At the DFT-r2SCAN level, orthorhombic CuPd8Si2 [Immm, no. 71] shows a formation enthalpy of -0.41 eV per atom.
At the r²SCAN with HSE06 band edges level, the point defect N_S in tetragonal HgMg2S4Zn [I-42m, no. 121] shows a charge-state transition level (2+/+) referenced to the VBM of 0.37 eV, a charge-state transition level (2+/+) under the CBM of 2.42 eV, a charge-state transition level (+/-) referenced to the VBM of 0.93 eV and a charge-state transition level (+/-) under the CBM of 1.86 eV.
At the DFT-r2SCAN level, monoclinic Al3GaZr3 [C2/m, no. 12] shows an average Bader volume of Zr of 17.3 Å3, an average Bader volume of Ga of 24.6 Å3 and an average Bader volume of Al of 18.9 Å3.
At the DD-r²SCANH level, monoclinic Ca2Cs4STe3 [Cm, no. 8] shows a calculated minimum direct energy gap of 4.217 eV.
At the r²SCAN with HSE06 band edges level, Ni on V's site in Ba2VN3 [Cmce] shows a charge-state transition level (2+/+) referenced to the VBM of 0.43 eV, a charge-state transition level (2+/+) under the CBM of 1.97 eV, a charge-state transition level (+/0) referenced to the VBM of 1.54 eV, a charge-state transition level (+/0) under the CBM of 0.86 eV and a charge-state transition level (0/2-) referenced to the VBM of 1.69 eV.
At the HSE06 + spin-orbit coupling level, p-type conduction in orthorhombic B4BaO7 [Pnma, no. 62] shows a Seebeck coefficient S at T = 600 K and doping concentration 1e+18 cm⁻³ of 778 uV/K, a Seebeck coefficient S at T = 600 K and doping concentration 1e+19 cm⁻³ of 580 uV/K, a Seebeck coefficient S at T = 600 K and doping concentration 1e+20 cm⁻³ of 381 uV/K and a Seebeck coefficient S at T = 600 K and doping concentration 1e+21 cm⁻³ of 179 uV/K.
According to r²SCAN+rVV10, orthorhombic AlC3Y3 [Pmma, no. 51] has a σ_abs/V for a small spherical nanoparticle in water at λ = 400–700 nm of 20 μm²/μm³ and a σ_abs/V for a small spherical nanoparticle in water at λ = 700–1350 nm of 9.1 μm²/μm³.
According to DFT-r2SCAN, rhombohedral CN4O3Sc8 [R-3m, no. 166] has a reflectance at 450 nm of 21 %, a reflectance at 550 nm of 19 %, a reflectance at 633 nm of 11 % and a reflectance at 650 nm of 9 %.
According to r²SCAN+rVV10 and r²SCAN, 1T-HfS2 [P-3m1] has a position of the strongest Raman peak of 335 cm^-1, an area percentage of the strongest Raman peak of 78, a Raman scattering efficiency S of the strongest mode of 2100 ×10⁻⁹ per cm per sr, a Raman scattering efficiency integrated over the whole spectrum of 2700 ×10⁻⁹ per cm per sr and a directionally averaged high-frequency permittivity of 7.51. As measured, it has an electronic permittivity of 6.3 (in the basal plane, FTIR micro-reflectance).
According to DFT-r2SCAN, Cl as an interstitial at the interface of HfSi2(010) on Si(001) (1.69×10¹⁴ per cm²) (remark: another sort of site lies lower; the contact is strongly strained; a lone dopant may differ; an idealized interface; this method failed its lab check) has an E(interstitial in Si interior) − E(main interface site) of 2.69 eV, an energy at an interstitial site in the interface with respect to the main interfacial site of 0.00 eV, a dopant energy on the Si lattice site in the second HfSi2 atomic layer from the interface, relative to the primary interface site of -0.34 eV, an energy for Si-site substitution in the HfSi2 interior with respect to the main interfacial site of 0.78 eV and an E(interstitial in HfSi2 bulk) − E(main interface site) of 1.60 eV.
According to DFT-r2SCAN, tetragonal AgF6Tl2Zn [I4/mmm, no. 139] has a formation enthalpy of -1.97 eV per atom.
According to DFT-r2SCAN, TaBO4 [I41/amd] (temperature: 300) has a κ_ph ∥ c (300 K, BTE, r2SCAN) of 52.12 W/m·K.
At the HSE06 + spin-orbit coupling level, p-type conduction in orthorhombic Ca3H2Sn [Cmcm, no. 63] shows a Seebeck coefficient S at T = 900 K and doping concentration 1e+18 cm⁻³ of -150 uV/K, a Seebeck coefficient S at T = 900 K and doping concentration 1e+19 cm⁻³ of 260 uV/K, a Seebeck coefficient S at T = 900 K and doping concentration 1e+20 cm⁻³ of 290 uV/K and a Seebeck coefficient S at T = 900 K and doping concentration 1e+21 cm⁻³ of 148 uV/K.
At the DFT-r2SCAN level, tetragonal AlGe3Ir4Sr2 [P-4m2, no. 115] shows an electronic density of states at the Fermi level N(E_F) of 0.38 per eV per atom.
According to DFT-r2SCAN, orthorhombic BiPd3Sb2 [Cmcm, no. 63] has an imaginary part of the dielectric constant due to interband transitions at 3 eV of 8.3 and an imaginary part of the dielectric constant due to interband transitions at 5 eV of 5.9.
At the r²SCAN+rVV10 level, SrTe2 [I4/mcm] shows a bulk modulus B_0 of 37 GPa.
According to DFT-r2SCAN, F_O-F_O in rutile O2Ti [P42/mnm, no. 136] (remark: sensitive to the host's soft mode) has an E_bind (positive means attraction) for F_O⁺ + F_O⁺ ⇌ (F_O-F_O)²⁺ of 0.05 eV.
According to r²SCAN+rVV10, C5H5CoN7O2 [P21/c] has a formation enthalpy of -0.02 eV per atom.
At the DFT-PBEsol level, orthorhombic AlGa2In2P5 [Imm2, no. 44] shows a longitudinal sound velocity v_l (polycrystalline) of 5.667 km/s, a transverse elastic wave velocity in the polycrystal of 3.180 km/s and a Debye temperature from elastic constants of 375.1 K.
According to r²SCAN+rVV10 shifted to the HSE06 gap, orthorhombic CsNaP3 [Fmmm, no. 69] has a calculated absorption onset relative to the band gap of 0.63 eV, an energy at which direct absorption first reaches 10 per micrometre of 1.87 eV, an α_direct at λ = 589 nm of 24 per μm and a theoretical maximum power conversion efficiency of a 0.5 μm thick solar cell from direct absorption of 11.0 %.
At the r²SCAN+rVV10 with HSE06 band edges level, the point defect H_i in triclinic Cl2NbSe2 [P-1, no. 2] shows a ZPL (e⁻ capture at q = 0) of 1.05 eV, a Franck-Condon shift d_FC for capture of an electron by a center of charge 0 of 0.30 eV, an average phonon energy ⟨ħω⟩ for electron trapping at a defect of charge 0 of 40 meV, a lower-bound estimate of the Huang–Rhys parameter S for electron trapping in charge state 0 of 7.4, a classical barrier for electron capture by multiphonon emission at a center of charge 0 of 0.47 eV and a luminescence peak if a centre of charge 0 captures an electron radiatively of 0.75 eV.
According to LAK, cubic Cs2F6KSb [Fm-3m, no. 225] has an atomic volume of 21.1 Å^3/atom.
According to DFT-r2SCAN, orthorhombic IrMn3V4 [Pmmm, no. 47] has a bare Drude plasma energy of 4.33 eV, a minimum unscreened plasma energy over polarizations of 3.92 eV, a lowest bulk plasmon energy of 14.92 eV, an absorptance averaged over the solar spectrum in the opaque limit of 43 %, a VLT (10 nm film) of 22 % and a hyperbolic spectral bandwidth Δ(ħω) of 0.00 eV.
At the r²SCAN + spin-orbit coupling level, mobile electrons in scheelite-type AsBiO4 shows a Seebeck coefficient S at T = 300 K and doping concentration 1e+18 cm⁻³ of -570 uV/K, a Seebeck coefficient S at T = 300 K and doping concentration 1e+19 cm⁻³ of -373 uV/K, a Seebeck coefficient S at T = 300 K and doping concentration 1e+20 cm⁻³ of -187 uV/K and a Seebeck coefficient S at T = 300 K and doping concentration 1e+21 cm⁻³ of -57 uV/K.
At the DFT-HSE06 level, monoclinic As2BaO6 [C2/c, no. 15] (+0.75% [001] uniaxial strain) shows a lattice constant a of 7.408 Å, a b of 17.79 Å, a lattice parameter c of 5.039 Å, a volumetric mass density of 4.935 g/cm³, an average nearest-neighbour interatomic distance of 1.848 Å and a minimum first-shell coordination distance d_min of O of 1.652 Å.
At the DFT-r2SCAN level, D019 Ir3W shows a ratio of the second-largest to the largest principal plasma energy of 0.87, a solar absorption efficiency of a flat surface of 40 %, a T_vis (daylight, 200 nm thick film) of 0.00 %, a LSPR quality factor −ε′/ε″ (λ = 555 nm) of 0.00, a R at 555 nm of 57 % and a 555 nm reflectivity contrast between light polarizations of 11 points.
According to r²SCAN+rVV10, rhombohedral Br6In2ScTl [R-3, no. 148] has a hole effective mass in the ab plane of 2.9 mₑ and a c-axis hole mass m_h,c of 12 mₑ.
At the r²SCAN with HSE06 band edges level, the point defect In_Si in FeSi-type RuSi [P213, no. 198] shows a charge-state transition level (0/-) referenced to the VBM of 0.01 eV and a charge-state transition level (0/-) under the CBM of 0.73 eV.
According to BLYP, cubic AlAsO4 [F-43m, no. 216] has an atomic volume of 20.8 Å^3/atom. In experiments on AlAsO4 (P3121), the volume is 13.63 Å³/atom (293 K, diffraction).
According to DFT-r2SCAN, tetragonal CoIrLi2Si2Ti2 [P-4m2, no. 115] has a m_n* parallel to the (001) plane of 2.1 mₑ and a c-axis electron effective mass of 1.3 mₑ.
At the DFT-r2SCAN level, monoclinic CuGa3Ir [C2/m, no. 12] shows a formation enthalpy of -0.30 eV per atom.
At the r²SCAN, with independent particles level, rhombohedral Ba8O27Sb10 [R3, no. 146] (gap: own, wavelength: 248, period: 100, width: 30, height: 150) shows a film refractive index at 248 nm of 2.18 and a k_film(248 nm) of 0.80.